First-principles data

crystal  space group  case  theory  result  experiment
FrLaO2  P63/mmc  -  r2SCAN, harmonic, at constant volume  harmonic heat capacity at 298 K by r2SCAN 91.6 J/(mol K)  -
HfZrC₂  P4/mmm, tetragonal  -  PET-OMAD-S (machine-learned potential)  mean linear thermal expansion coefficient at 300 K 5.205 10⁻⁶/K; mean Grüneisen parameter at 300 K 1.380; heat capacity at constant pressure at 300 K 76.92 J/(mol K); entropy at 298.15 K 76.16 J/(mol K)  -
Tl₂Ag₂TeS  Pmn2₁, orthorhombic  -  PBEsol, harmonic  ratio of the lowest phonon gap's upper edge to its lower (1 if there is no gap) by PBEsol 1; zero-point energy by PBEsol 15.0 meV per atom; vibrational entropy at 298 K by PBEsol 327.0 J/(mol K)  -
Zr₆N  R-3, rhombohedral  -  PBEsol, quasi-harmonic to first order, at constant pressure, with the electrons' part, if any  heat capacity at constant pressure at 300 K by PBEsol 163.1 J/(mol K)  -
MgCu2-type ScAl₂  -  -  PET-OMAD-S (machine-learned potential)  lowest optical phonon at the zone centre (negative if imaginary) 123.0 cm⁻¹; mean linear thermal expansion coefficient at 300 K 10.16 10⁻⁶/K; mean Grüneisen parameter at 300 K 1.161; heat capacity at constant pressure at 300 K 68.25 J/(mol K); entropy at 298.15 K 78.60 J/(mol K)  -
Ag₃Ir  Pm-3m, cubic  -  PBEsol  mean linear thermal expansion coefficient at 300 K 12.48 10⁻⁶/K; mean Grüneisen parameter at 300 K 2.395; heat capacity at constant pressure at 300 K 101.08 J/(mol K); entropy at 298.15 K 158.60 J/(mol K)  -
CaAgSb  Pnma, orthorhombic  -  a learned potential, quasi-harmonic to first order, at constant pressure, on a structure that the potential relaxed and DFT didn't  heat capacity at constant pressure at 300 K by a learned potential 74.7 J/(mol K)  -
Al₂PAs  P-4m2, tetragonal  -  PET-OMAD-S (machine-learned potential)  lowest optical phonon at the zone centre (negative if imaginary) 108.4 cm⁻¹; mean linear thermal expansion coefficient at 300 K 3.626 10⁻⁶/K; mean Grüneisen parameter at 300 K 0.500; heat capacity at constant pressure at 300 K 86.04 J/(mol K); entropy at 298.15 K 100.12 J/(mol K)  -
InGa₂AlP₄  P-4m2, tetragonal  -  PBEsol  lowest optical phonon at the zone centre (negative if imaginary) 69.40 cm⁻¹; mean linear thermal expansion coefficient at 300 K 4.448 10⁻⁶/K; mean Grüneisen parameter at 300 K 0.631; heat capacity at constant pressure at 300 K 174.56 J/(mol K); entropy at 298.15 K 212.80 J/(mol K)  -
BAlPSb  P3m1, trigonal  -  PET-OMAD-S (machine-learned potential)  entropy at 298.15 K 89.12 J/(mol K)  -
GaAlP2  P3m1  -  PET-OMAD-S (machine-learned potential)  lowest optical phonon at the zone centre (negative if imaginary) 82.07 cm⁻¹; mean linear thermal expansion coefficient at 300 K 4.168 10⁻⁶/K; thermal expansion coefficient across the c axis at 300 K 5.322 10⁻⁶/K; thermal expansion coefficient along the c axis at 300 K 1.859 10⁻⁶/K; mean Grüneisen parameter at 300 K 0.571; heat capacity at constant pressure at 300 K 85.60 J/(mol K)  -
Ca₃Au₄Zn₂Ga₅  Immm, orthorhombic  -  PBEsol, quasi-harmonic to first order, at constant pressure, with the electrons' part, if any  heat capacity at constant pressure at 300 K by PBEsol 353 J/(mol K)  -
TaNbSn  I4mm, tetragonal  -  PBEsol, harmonic  vibrational entropy at 298 K by PBEsol 104.4 J/(mol K); lowest phonon among the waves that double the cell (negative if imaginary) by PBEsol 86 cm⁻¹; highest phonon at Γ without the LO shift by PBEsol 215 cm⁻¹; mean phonon frequency by PBEsol 151 cm⁻¹; zero-point energy by PBEsol 28.2 meV per atom; ratio of the lowest phonon gap's upper edge to its lower (1 if there is no gap) by PBEsol 1  -
Si₂N₂O  Cmc2₁, orthorhombic  8 GPa  PBEsol  lowest optical phonon at the zone centre (negative if imaginary) 208.1 cm⁻¹; mean linear thermal expansion coefficient at 300 K 2.766 10⁻⁶/K; mean Grüneisen parameter at 300 K 0.397; heat capacity at constant pressure at 300 K 67.70 J/(mol K); entropy at 298.15 K 52.10 J/(mol K)  Si2N2O (Cmc21) at ambient pressure: linear thermal expansion coefficient 3.55 10⁻⁶/K (polycrystal, 100% dense, 293 to 1073 K, differential dilatometry); Si2N2O (sinoite, Cmc21) at ambient pressure: standard entropy 44.26 J/(mol K) (298.15 K)
La₄Ge₃  I-43d, cubic  -  a learned potential, quasi-harmonic to first order, at constant pressure, on a structure that the potential relaxed and DFT didn't  heat capacity at constant pressure at 300 K by a learned potential 171.5 J/(mol K)  -
cubic Laves phase LaIr₂  -  -  PBEsol  lowest optical phonon at the zone centre (negative if imaginary) 57.34 cm⁻¹; mean linear thermal expansion coefficient at 300 K 7.843 10⁻⁶/K; mean Grüneisen parameter at 300 K 2.089; heat capacity at constant pressure at 300 K 75.33 J/(mol K); entropy at 298.15 K 128.88 J/(mol K)  -